Simulation summary

At the r2SCAN, Reuss's bound at 300 K level, AlCu2Mn Heusler alloy shows a BR (300 K, r2SCAN) of 122.6 GPa. Experiment gives it a bulk modulus of 109.9 GPa (300 K, from the elastic constants measured by Michelutti et al.). According to r2SCAN, Reuss's bound at 300 K, BeOsW in Ima2, No. 46 has a BR (300 K, r2SCAN) of 307.3 GPa.